Na2In2Bi2Sb5As (Pm) / DFT-r2SCAN / ΔE<sub>f</sub> -0.24 eV atom⁻¹
rhombohedral CoZrF<sub>6</sub>, at 300 K / r²SCAN+U / lattice thermal conductivity κ<sub>L</sub> of an individual 100 nm crystallite along the a axis 2.3 W m-1 K-1 / lattice thermal conductivity along the b axis within a single 100 nm grain 2.3 W m-1 K-1 / c-axis κ<sub>ph</sub> within one 100 nm crystallite 2.8 W m-1 K-1
K4IrH6 (Im-3m) / DFT-r2SCAN / density of states at the Fermi energy 0.21 per eV per atom
Au<sub>4</sub>In<sub>3</sub>Sb<sub>3</sub> (P3m1, trigonal) / DFT-r2SCAN / volume 24.2 Å3/atom
Na3SnCl6 (R3) / r²SCAN+rVV10 / Néel temperature T<sub>N</sub> 12 K / molecular-field ordering temperature 17 K / paramagnetic Curie–Weiss temperature -17 K / energy width of the spin-wave spectrum 8.8 meV / maximum magnon velocity 8.2 km s⁻¹ / lowest magnon propagation speed 3.8 km s⁻¹
Sr2Pt2Zn15 (R-3m) / DFT-r2SCAN / worst-axis ρ<sub>0λ</sub> 25.0 ×10⁻¹⁶ Ω m²
BaAu<sub>2</sub>InSe<sub>4</sub> (I222, orthorhombic) / r²SCAN+rVV10 / density of states at the Fermi energy 0.30 per eV per atom
Hg3ZnTe4 (Amm2), at 2 GPa / DFT-r2SCAN / maximum first-shell bond length around mercury 2.806 angstrom / volume change -4.360 %
La3Ni2Zn4 (C2/m) / DFT-r2SCAN / N_5d(E<sub>F</sub>) of La in states/(eV·La atom) 1.03 / N_4f(E<sub>F</sub>) of La in states/(eV·La atom) 0.13 / N_3d(E<sub>F</sub>) of Ni in states/(eV·Ni atom) 0.38 / N_3d(E<sub>F</sub>) of Zn in states/(eV·Zn atom) 0.008
SiC (110) (F-43m) on top of ZnF<sub>2</sub> (110) (P4<sub>2</sub>/mnm) / r²SCAN+rVV10 / ideal work of separation 2.12 J/m2 / d<sub>min</sub> (film–substrate) 1.71 angstrom / interfacial dipole 0.44 eV
Ca<sub>6</sub>Mg<sub>5</sub>Ga (Immm, orthorhombic) / DFT-r2SCAN / second-order elastic constant C<sub>11</sub> 60.1 GPa / second-order elastic constant C<sub>12</sub> 23.5 GPa / second-order elastic constant C<sub>13</sub> 2.1 GPa / second-order elastic constant C<sub>22</sub> 37.2 GPa / second-order elastic constant C<sub>23</sub> 25.0 GPa / second-order elastic constant C<sub>33</sub> 57.4 GPa
PbS<sub>0.889</sub>Se<sub>0.111</sub> (Fm-3m, cubic), randomly mixed alloy / r²SCAN+rVV10 / mixing enthalpy ΔH<sub>mix</sub> 2.4 meV per atom / enthalpic interaction parameter 0.049 eV per shared site / mass per unit volume 7.65 g/cm³ / volume in excess of the Vegard's law prediction 0.0 %
Ni<sub>2</sub>PtZn (P4/mmm, tetragonal) / DFT-r2SCAN / free-carrier plasma energy without interband screening 5.82 eV / lowest unscreened intraband plasma energy over electric-field directions 5.41 eV / plasmonic FOM (−Re ε/Im ε) at 633 nm 0.41 / opaque-surface solar absorptance α<sub>sol</sub> 33 % / luminous transmittance of a 10 nm thick film 20 % / spectral width of the hyperbolic regime 0.00 eV
DyNiAl<sub>2</sub> (Cmcm, orthorhombic) / DFT-r2SCAN / Re ε<sub>r</sub> at 633 nm wavelength -1.3 / imaginary part of the relative permittivity at 633 nm 19
Ag<sub>4</sub>Zn<sub>2</sub>In (P1, triclinic) / DFT-r2SCAN / mean Bader charge on silver atoms -0.18 e / mean Bader charge on zinc atoms 0.19 e / mean Bader charge on indium atoms 0.34 e
La<sub>2</sub>TiRh<sub>4</sub>Ge<sub>3</sub> (P-4m2, tetragonal) / DFT-r2SCAN / position of the reflectivity dip 650 nm / reflectance at the dip minimum 47 %
Pd9GaSn2 (P4/mmm) / DFT-r2SCAN / CIELAB lightness 85 / color coordinate a* 0.00 / color parameter b* 3 / C* (CIELAB color) 3
C26H36N2O6P2 (P-1) / r²SCAN+rVV10 shifted to the HSE06 gap / long-wavelength refractive index 1.65 / optical dielectric constant 2.72 / real part of the complex refractive index at 589 nm 1.67 / long-wavelength birefringence 0.141 / refractive-index anisotropy at 589 nm 0.156 / ν<sub>d</sub> 40
MoPt2-type CrNi2 (Immm) / OFR2 / density of states N(E) averaged over approximately E<sub>F</sub> ± 0.2 eV 0.932 states/eV per atom / Fermi-surface average of v<sub>F</sub> 2.848 10⁵ m/s
amorphous Si79Ca21 oxynitride with 18% N / r²SCAN+rVV10 (remark: a learned potential made the glass) / dens. 2.56 g/cm³
Ti<sub>3</sub>Co (Cmcm, orthorhombic) / DFT-r2SCAN / mass per unit volume 5.48 g/cm³
rhombohedral BaTiO<sub>3</sub> / DFT-PBEsol / volume 12.7 Å3/atom; vs expt.: volume = 12.83 Å³/atom (diffraction)
WC (10-10) (P-6m2) on top of Cu<sub>2</sub>ZnSnSe<sub>4</sub> (001) (I-4), fit 3 / r²SCAN+rVV10 (remark: this method failed a lab check: work of separation) / ideal work of separation 1.00 J/m2
NaCN<sub>2</sub>H (Pbcm, orthorhombic), O substitutional on N (ON) / the study of a defect in HSE06 (with r²SCAN+rVV10's lattice and size correction) / HSE06 defect acceptor level above the VBM 2.28 eV / deepest defect energy level above the VBM or below the CBM, whichever is closer (DFT-HSE06) 2.28 eV / dopant donor level below the CBM (HSE06) 3.38 eV
delta-Tm<sub>2</sub>S<sub>3</sub> / DFT-r2SCAN / electron effective mass m* 0.61 m_0
C<sub>3</sub>H<sub>6</sub>N<sub>8</sub>O<sub>6</sub> (P-1, triclinic), at 2 GPa / DD-r²SCANH / calculated band gap 4.40 eV
Cr<sub>2</sub>Ni<sub>5</sub>Ru (Immm, orthorhombic) / DFT-r2SCAN / interband ε<sub>2</sub> at 3 eV 17 / interband ε<sub>2</sub> at 5 eV 6.7
ZrAsSe (P4/nmm) / DFT-r2SCAN / density of states at the Fermi energy 0.36 per eV per atom
C<sub>26</sub>H<sub>31</sub>NO<sub>3</sub> (P1, triclinic) / r²SCAN+rVV10 / volume 8.4 Å3/atom
Ca<sub>2</sub>In<sub>5</sub>Sn (Pbam, orthorhombic), recoil-free γ-ray resonance absorption by tin-119 / DFT-r2SCAN / tin isomer shift referenced to SnO<sub>2</sub> or CaSnO<sub>3</sub> 2.41 mm/s / quadrupole splitting ΔE<sub>Q</sub> of Sn -1.41 mm/s / V<sub>zz</sub> at the Sn nucleus 16.9 ×10²¹ V/m² / Sn quadrupolar asymmetry parameter η<sub>Q</sub> 0.12
K<sub>2</sub>Cu<sub>3</sub>Ge<sub>5</sub>O<sub>14</sub> (P-1, triclinic) / r²SCAN+U / convex hull distance ΔE<sub>hull</sub> 16 meV per atom / mass per unit volume 4.37 g/cm³
1T-TiS<sub>2</sub> (P-3m1, trigonal), holes in the valence band / HSE06 + spin-orbit coupling / maximum power factor per unit relaxation time (PF/τ) for Seebeck magnitudes ≥ 100 μV/K at 300 K 9.9 ×10¹⁰ W/(m K² s)